Simulation summary

Task: estimate the PET-OMAD-S (machine-learned potential) result for cadmium sulfate [Cmcm].
Answer: cell volume per atom 13.2 A^3/atom
Experimentally, CdSO4 (Pmn21) has a volume of 12.12 Å³/atom (diffraction).

Q: What does r2SCAN+rVV10 give for amorphous aluminum lanthanum hafnium oxide (Al$_{0.38}$La$_{0.32}$Hf$_{0.3}$O$_{1.65}$) (remark: a learned potential made the glass)?
A: The mass density (ρ) is 6.29 g cm⁻³.

Q: What does MACE-MPA-0 (machine-learned potential) give for CsSrSb$_2$As$_2$ [Pm]?
A: The minimum optical phonon frequency ω$_{min}$ at the Γ point (imaginary modes negative) is 30.41 cm-1.

Task: estimate the SCAN+rVV10 result for CaY2AlO [P4/mmm].
Answer: formation enthalpy -1.52 eV/atom